Crystal, Space group, System, expt., Functional, Calculated band gap [eV]
cubic BiNa3, -, -, "BiNa3 (6-layer polytype, P63/mmc): band gap = 0.07 eV (film, 3 layers, 4.5 K, scanning tunnelling spectroscopy)", DFT-HSE06, 0.18
B2F2O3Sn, "P31m, no. 157", "sheet, 5-layer slab", "bulk B2F2O3Sn (P31m): band gap = 5.1 eV (powder, UV-vis reflectance)", optB88-vdW, 0.00
MgY2S3, P-3m1, -, -, DFT-HSE06, 0.00
C4H5IN2O, P-1, -, -, TASK, 4.34